Calculated properties

| compound | symmetry | system | theory | calculated energy gap [eV] | measured |
|---|---|---|---|---|---|
| orthorhombic scandium germanide (ScGe) | No. 62 | (001) facet, t_film = 10.8 Å | HSE06 | 0.00 | - |
| Sr3YNi2O8 | Amm2 | - | r²SCAN+U | 0.00 | - |
| triclinic C17H14ClNO5 | No. 2 | - | HSE06 | 3.21 | - |
| C9H18Cu2N7 | P-1 | - | HSE06 | 3.56 | - |
| α-BiTaO4 | - | at the r²SCAN equilibrium geometry | an optimally tuned hybrid with spin-orbit coupling | 4.58 | BiTaO4 (phase not stated): band gap = 2.6 eV |
| defect chalcopyrite ZnGa2Se4 | No. 82 | - | PBE0 | 3.13 | band gap = 2.2 eV (defect chalcopyrite, 298 K, approximate) |
| rhombohedral Tl2PuBrCl4 | No. 166 | - | HSE06 | 2.87 | - |
| AlB2-type CaSi2 | - | - | r²SCAN+rVV10 | 0.00 | CaSi2 (6-layer polytype, R-3m): band gap = 0 eV (metallic, no gap) |
| orthorhombic zirconium palladium silicide (Zr2PdSi2) | No. 71 | (100) facet, t_film = 7.6 Å | LDA | 0.00 | - |
| rhombohedral rubidium cadmium phosphide (RbCd4P3) | No. 166 | - | HSE06 | 0.60 | - |
| C12H13CdCl2N5 | P-1 | - | HSE06 | 4.04 | - |
| tetragonal chromium platinum nitride (Cr3PtN) | No. 115 | - | PBEsol | 0.00 | - |
| tetragonal Eu2ClF3 | No. 115 | - | HSE06 | 2.86 | - |
| trigonal Sn2GeC9 | No. 156 | - | PBEsol | 0.00 | - |
| CrSCl | - | sheet, two layers, parallel, Cl over Cl | rVV10 | 1.01 | - |
| monoclinic vanadium germanide (VGe) | No. 8 | under 3 GPa pressure | HSE06 | 0.00 | - |